crystal; symmetry; system; method; remark; theoretical band gap [eV]; experimental value
RbMoBr3Cl3; Cm; -; HSE06; -; 1.21; -
C₃Ho₂Mo₂; C2/m; -; r²SCAN; 4f levels left out; 0.00; -
SnO2; P-3m1; -; HSE06@PBE; -; 3.54; SnO2 (rutile, P42/mnm): band gap 3.6 eV (single crystal)
C₂GeSnZr₄; P6̄m2; -; HSE06; -; 0.00; -
delafossite copper gallium oxide; R3̄m; +1% biaxial strain in the (10-10) plane; evGW0@PBEsol; -; 2.21; unstrained CuGaO2 (R-3m): band gap 2.55 eV (powder, optical absorption)
Ni₃Pt₇; P1̄; -; HSE06; -; 0.00; -
Be2Sn2P3As; C2; -1.2% biaxial strain in the (001) plane; mBJ; -; 1.45; -
FrOH·H₂O; Amm2; -; HSE06; -; 5.37; -